First-principles data

Experimentally, SrCu2O2 (I41/amd) has a band gap of 3.3 eV (298 K).
Q: What does HLE17 give for tetragonal SrCu2O2 (I41/amd, no. 141) (r2SCAN-optimized structure)?
A: The calculated band-gap energy is 2.31 eV.

Q: What does ωB97X give for hexagonal Cd3S2Te (P63mc, no. 186)?
A: The calculated band-gap energy is 4.95 eV.

Q: What does DD-RSH-CAM give for tetragonal Cs2SeF2Cl4 (I4/mmm, no. 139)?
A: The calculated band-gap energy is 4.88 eV.

Task: estimate the r2SCAN+rVV10 result for rhombohedral YbSiBr6 (R-3, no. 148).
Answer: calculated band-gap energy 0.17 eV

Task: estimate the HSE06 result for monoclinic HgMnIO6 (C2, no. 5).
Answer: calculated band-gap energy 1.27 eV

In the lab, SiP (Cmc21) shows a band gap of 1.71 eV.
Q: What does HSE06+D3(BJ) give for rhombohedral SiP (R-3m, no. 166)?
A: The calculated band-gap energy is 1.05 eV.

Task: estimate the HSE06 result for monoclinic CsTl2NpBr8 (P2/m, no. 10).
Answer: calculated band-gap energy 0.24 eV

Q: What does HSE06 give for In12Bi3Sb (P4/mmm)?
A: The calculated band-gap energy is 0.00 eV.

Q: What does HSE06 give for hexagonal LuIr (P63/mmc, no. 194)?
A: The calculated band-gap energy is 0.00 eV.

Task: estimate the HSE06 result for tetragonal Rh2IrAu (P4/mmm, no. 123).
Answer: calculated band-gap energy 0.00 eV

Q: What does r2SCAN give for PrRuSi2 (P21/m) (remark: 4f levels left out)?
A: The calculated band-gap energy is 0.00 eV.

Task: estimate the r2SCANh result for Zn16TcP7N24 (Pm).
Answer: calculated band-gap energy 1.48 eV